Formula & Symmetry & Case & Theory & Volume [Å³ per atom] & experiment \\
\hline
Tl3MoBr7 & Cm & - & r²SCAN+U+rVV10 & 31.4 & - \\
TlCoPaSe3 & Cmcm & - & r²SCAN+rVV10 & 25.2 & - \\
NiTh(PO4)2 & P-3m1 & - & r²SCAN+U & 12.5 & - \\
Cr6BC3 & Amm2 & - & r2SCAN meta-GGA & 9.2 & - \\
Na2CdOTe & P4/mmm & - & vdW-DF2 & 21.3 & - \\
Rh5Cu2 & Immm & -2.4% uniaxial strain along [001] & HSE06 hybrid DFT & 13.0 & - \\
InSe & Pnnm & - & r²SCAN+rVV10 & 26.5 & - \\
YScAs2 & P4/mmm & - & r2SCAN meta-GGA & 22.8 & - \\
wurtzite CdS & - & - & r2SCAN meta-GGA & 25.5 & volume = 25.12 Å³/atom (diffraction) \\
SrFePuO5 & C2/c & - & r²SCAN+U & 15.3 & - \\
YFe2Ga2C & P4/mmm & -1.5% biaxial strain in the (001) plane & optB88-vdW & 13.4 & - \\
LaZn2In & Cmcm & - & GGA-PBEsol & 21.5 & - \\